DFT results

When Sc3Se3S (I4132) is calculated with r2SCAN+rVV10, the magnetic moment is 0.00 μB/atom. When tetragonal MnAu (P4/mmm, #123) is calculated with r2SCAN + SOC, the magnetic anisotropy constant is -19.3 MJ/m³ and the magnetic anisotropy energy is -4.0 meV per magnetic atom. We ran r²SCAN on rhombohedral NaIBr$_{2}$ (R-3m, #166) and found that its hole mass (harmonic mean over directions) is 1.391 m_e. When monoclinic LaAlO$_{3}$ (P2$_{1}$/c, #14) is calculated with r²SCAN, the volume is 15.3 Å³/atom. In experiments on LaAlO3 (Pm-3m), the volume is 11.11 Å³/atom (diffraction). When rhombohedral Ca$_{2}$HgI$_{4}$ (R-3m, #166) is calculated with vdW-DF2, the formation energy is -1.71 eV/atom. When hexagonal Ba$_{4}$RhCuZn$_{2}$ (P-6m2, #187) is calculated with r2SCAN+rVV10, the mean Bader basin volume (Ba) is 47.0 Å³, the mean Bader basin volume (Rh) is 30.8 Å³, the mean Bader basin volume (Cu) is 25.3 Å³ and the mean Bader basin volume (Zn) is 23.7 Å³. We ran r²SCAN on monoclinic MgPtGa$_{6}$ (C2/m, #12) and found that its reflectance (450 nm) is 71 %, its reflectance (550 nm) is 70 %, its reflectance (633 nm) is 70 % and its reflectance (650 nm) is 70 %. When the PtTeSe/MoTeS vdW heterojunction is calculated with r2SCAN+rVV10, the binding energy is 16.5 meV/Å², the spacing is 3.31 Å and the interface dipole is -0.0398 eV.